Computed values

r2SCAN with HSE06 band edges run on monoclinic ZrO2 (P21/c), C on O's site, site 4e at 0.43 0.17 0.66 (remark: further charges may be stable) finished: emission width at 300 K (electron capture at charge +4) = 0.76 eV
r2SCAN+rVV10 run on Y4HgSe2 (No. 63) finished: bulk modulus = 73 GPa
r2SCAN with HSE06 band edges run on Li5TaO5 (C2/m), Tm on Li's site, site 4i at 0.29 0 0.15 (remark: further charges may be stable) finished: zero phonon line (hole capture at charge +1) = 4.39 eV, relaxation energy (hole capture at charge +1) = 1.20 eV, mean phonon energy (hole capture at charge +1) = 65 meV, lower bound on the Huang Rhys factor (hole capture at charge +1) = 18.3, emission peak if radiative (hole capture at charge +1) = 3.19 eV
r²SCAN run on BiMoO4F (No. 12) finished: shear modulus = 12.3 GPa, Young's modulus = 33.9 GPa, Poisson ratio = 0.38, density = 5.21 g/cm³, hydrostatic bulk modulus = 41.3 GPa, universal anisotropy index = 38
r²SCAN run on MgPbSSe (R3m) finished: hole mass (harmonic mean over directions) = 0.317 m_e, shear modulus (Hill average) = 33.23 GPa, Young's modulus (Hill average) = 84.59 GPa, elastic constant C11 = 99.28 GPa, elastic constant C12 = 40.22 GPa
MACE-MPA-0 (machine-learned potential) run on Zr4Mo7Ge6 (No. 229) finished: lowest optical phonon at the zone centre (negative if imaginary) = 22.59 cm⁻¹
HSE06 run on Pd4NiCuGa2 (No. 123) finished: lowest optical phonon at the zone centre (negative if imaginary) = 32.47 cm⁻¹
HSE06 run on anatase TiO2 (I41/amd), Se substituting for Ti, 1 in 10 finished: theoretical widest gap near the Fermi level = 3.283 eV, theoretical gap between filled and empty levels = 3.283 eV [experiment: undoped TiO2 (anatase, I41/amd): band gap 3.2 eV]
BLYP run on La2PdCdSb2O2 (No. 115) (remark: doubtful: it includes the strain energy of another functional's geometry) finished: energy of formation = -1.8 eV per atom
the study of a defect (r2SCAN, against HSE06's band edges) run on La2W2O9 (P-1), interstitial Ag finished: defect's formation energy in mid-gap, under the growth that favours it = 1.45 eV, mid-gap cost of interstitial Ag from its element = 1.45 eV
r²SCAN run on MnNi2Al5 (No. 139) finished: volume = 13 Å³ per atom
r²SCAN run on V6MnGe (No. 200) finished: energy of formation = -0.2 eV per atom
r²SCAN run on Zn2Si2SbAs3 (No. 5) finished: bulk over shear modulus = 1.60, longitudinal sound speed = 5.18 km/s, transverse sound speed = 3.03 km/s, mean sound speed = 3.36 km/s, Debye temperature = 352 K, minimum lattice thermal conductivity = 0.78 W/(m K)
r²SCAN run on Dy6CoTe2 (P-62m) finished: mean spins with what they induce (Co) = 2.09 μB
r²SCAN run on Sc2CoSn2 (No. 141) finished: site moments (Co) = 0.98 μB
r²SCAN run on Sr2Pt3Al4Ge (No. 115) finished: interband ε2 (3 eV) = 5.7, interband ε2 (5 eV) = 6.1
RPBE run on HoNbB4 (No. 55) finished: adsorption energy of N by RPBE = -1.37 eV
r2SCAN + spin-orbit coupling run on Al2Se5 (C2/m), electrons finished: Seebeck coefficient at 300 K (doping 1e+18 per cm³) = -475 μV/K, Seebeck coefficient at 300 K (doping 1e+19 per cm³) = -283 μV/K, Seebeck coefficient at 300 K (doping 1e+20 per cm³) = -128 μV/K, Seebeck coefficient at 300 K (doping 1e+21 per cm³) = -17 μV/K
r2SCAN+rVV10, against HSE06's band edges run on rhombohedral C60 polymer (C), Ge_C finished: defect's acceptor level, above the valence-band top = 1.17 eV, defect's deepest level, from the nearer band edge = 0.15 eV, peak of the defect's emission = 0.99 eV, defect's classical barrier to capture = 1.39 eV
r²SCAN run on glassy arsenic-selenium-sulfur (22 at.% As, 49 at.% Se and 29 at.% S) (remark: a learned potential made the glass) finished: static dielectric constant = 8.33
GGA-PBEsol run on FeIr3 (No. 221), under uniaxial strain of +0.75% in the [110] direction finished: volume = 13 Å³ per atom
r2SCAN+U shifted to the HSE06 gap run on Na2WF7 (No. 15) finished: refractive index at 589 nm (along c) = 1.48, refractive index at 589 nm (along b) = 1.54, refractive index at 589 nm (perpendicular to the bc plane) = 1.56
LDA run on L12-ordered CrPt3 finished: lowest optical phonon at the zone centre (negative if imaginary) = 124.6 cm⁻¹
r²SCAN run on ZnTi(BO3)2 (No. 14), small electron polaron finished: trapping energy = 0.74 eV, level below conduction band = 1.55 eV, distortion energy = 0.81 eV, hopping barrier = 0.26 eV